Computed values

formula & symmetry & case & functional & remark & result & measured \\
\hline
parakeldyshite (ZrNa2Si2O7) & - & mobile holes (h⁺) & r2SCAN with spin–orbit coupling & - & absolute Seebeck coefficient S(T = 300 K) at doping level N = 1e+18 cm⁻³ 678 uV/K; absolute Seebeck coefficient S(T = 300 K) at doping level N = 1e+19 cm⁻³ 480 uV/K; absolute Seebeck coefficient S(T = 300 K) at doping level N = 1e+20 cm⁻³ 284 uV/K; absolute Seebeck coefficient S(T = 300 K) at doping level N = 1e+21 cm⁻³ 101 uV/K & - \\
LuBi2O4Cl & P4/mmm & - & DFT-r2SCAN & - & shear modulus μ 43.1 GPa; Young modulus 110 GPa; Poisson's ratio (μ) 0.27; density 8.76 g cm⁻³; bulk modulus of elasticity 71.4 GPa; elastic anisotropy index Aᵁ 1.9 & - \\
B2 HfCo & Pm-3m & - & DFT-PBE & - & formation enthalpy -0.38 eV atom⁻¹ & formation enthalpy = -85.6 kJ/mol (298 K, direct synthesis calorimetry) \\
PtSrP2 & P2/m & cell parameters taken from SrPtAs2 & DFT-PBEsol & - & mean density of states in a window of roughly ±0.2 eV centred on E_F 0.156 states/eV per atom; average Fermi velocity 4.673 10⁵ m/s & - \\
Au4Zn3Al & I4/mmm & - & DFT-r2SCAN & - & elastic modulus c11 190 GPa; elastic modulus c12 84.0 GPa; elastic modulus c13 135 GPa; elastic modulus c33 147 GPa; elastic modulus c44 53.1 GPa; elastic modulus c66 6.4 GPa & - \\
In5S5Br & Pmn21 & - & DFT-r2SCAN & - & elastic modulus c11 81.7 GPa; elastic modulus c12 23.0 GPa; elastic modulus c13 27.3 GPa; elastic modulus c22 67.8 GPa; elastic modulus c23 27.1 GPa; elastic modulus c33 40.4 GPa & - \\
SnTiO4 & Cm & - & DFT-r2SCAN & signs depend on the cell's orientation & second-order nonlinear coefficient d33 -5.12 pm/V; second-order nonlinear coefficient d32 -2.47 pm/V; second-order nonlinear coefficient d11 2.24 pm/V; second-order nonlinear coefficient d13 -2.24 pm/V; second-order nonlinear coefficient d31 -1.21 pm/V; second-order nonlinear coefficient d12 0.78 pm/V & - \\
MnRuIr2 & P4/mmm & - & DFT-r2SCAN & - & K_0 264 GPa & - \\
InMn2Ti & P4/mmm & - & DFT-PBEsol & doubtful & mean atomic volume 14.3 Å3/atom & - \\
VLiRbKTe4 & I-4 & - & SCAN+rVV10 & - & conduction-band effective mass 1.32 mₑ & - \\
ZrSi2C3 & Imm2 & uniaxial [010] strain of -3% & DFT-PBEsol & - & total energy per atom referenced to zero strain 6.506 meV per atom; uniaxial stress (+ tensile, − compressive) -5.755 GPa & - \\
TiOBr & Pmmn & (001) surface, ending in Br over Ti & r2SCAN+U+rVV10 & - & Ti magnetic moment (topmost sites, within atomic spheres) 0.68 Bohr magnetons & - \\
TaTiSTe3 & P3m1 & - & HSE06+D3(BJ) & - & mean density of states in a window of roughly ±0.2 eV centred on E_F 0.483 states/eV per atom & - \\
ordered Mg0.5Zn0.5O & Cmmm & biaxial ε_∥ = -1.5%, (001) plane & DFT-r2SCAN & - & κ_l,avg (300 K) 26.14 W m-1 K-1; average κ_L at 300 K (isotopically pure) 27.73 W m-1 K-1 & - \\
Mo3TlTe3 & P63/m & mobile holes (h⁺) & r2SCAN with spin–orbit coupling & The undoped crystal's own electrons and holes change the coefficient by 10 μV/K or more up to 10²⁰ per cm³ at 300 K, up to 10²⁰ at 600 K and up to 10²⁰ at 900 K, and the second set's often at heavier doping and lower temperature too. Those values, of which some even have their sign reversed, hang on the overlap, and on giving electrons and holes the same relaxation time. r2SCAN can close a real gap. HSE06 gives these bands no gap & absolute Seebeck coefficient S(T = 300 K) at doping level N = 1e+18 cm⁻³ 27 uV/K; absolute Seebeck coefficient S(T = 300 K) at doping level N = 1e+19 cm⁻³ 27 uV/K; absolute Seebeck coefficient S(T = 300 K) at doping level N = 1e+20 cm⁻³ 6 uV/K; absolute Seebeck coefficient S(T = 300 K) at doping level N = 1e+21 cm⁻³ -16 uV/K & - \\
Co4ZrHfSi2 & P-6m2 & - & DFT-r2SCAN & - & formation enthalpy -0.50 eV atom⁻¹ & - \\
thortveitite-type YPS & - & Na_Y, site fraction 1/6 & DFT-PBEsol & - & total spin magnetic moment of the cell 2 Bohr magnetons; largest atomic spin magnetic moment 0.248 Bohr magnetons & - \\
Ir5CrTi6 & Cmmm & - & DFT-r2SCAN & - & Ti 3d contribution to N(E_F) in states per eV per Ti atom 0.74; Cr 3d contribution to N(E_F) in states per eV per Cr atom 0.27; Ir 5d contribution to N(E_F) in states per eV per Ir atom 0.35 & - \\
Pd8ScSb2 & Immm & - & DFT-r2SCAN & - & Re ε_r at 633 nm wavelength -2.7; absorptive part ε_2 of the complex permittivity for 633 nm light 19 & - \\
PdMg3P2 & P-4m2 & (112) slab & DFT-r2SCAN & - & surface formation energy 0.72 J m⁻² & - \\
KH3Cl4 & R-3c & - & DFT-r2SCAN & - & density-of-states mass of conduction electrons 0.47 mₑ; N_c at 300 K 8e+18 cm⁻³; ΔE to next CB 1.03 eV; hole mass 12 mₑ; valence-band density-of-states effective mass 26 mₑ; N_v at 300 K 3.3e+21 cm⁻³ & - \\
RbSr4B3O9 & Ama2 & - & DFT-r2SCAN & - & centroid of the Rb-projected phonon DOS 96 cm⁻¹; centroid of the Sr-projected phonon DOS 147 cm⁻¹; centroid of the B-projected phonon DOS 887 cm⁻¹; centroid of the O-projected phonon DOS 447 cm⁻¹ & - \\
C4H4N8O2 & P21/c & - & HISS & - & conduction-band effective mass 4.83 mₑ & - \\
Rh2S3 (dirhodium trisulfide) & R-3c & - & DFT-r2SCAN & - & root mean square atomic displacement (Rh, ∥ c, 298 K) 0.060 Å; Rh RMS displacement ⊥ c at 298 K 0.057 Å; root mean square atomic displacement (S, ∥ c, 298 K) 0.067 Å; S RMS displacement ⊥ c at 298 K 0.062 Å & - \\